| Element | First ionization energy (kJ/mol) |
|---|---|
| radium | 509 |
| lanthanum | 538 |
| chromium | 653 |
| Cf | 606 |
| calcium | 590 |
| helium | 2372 |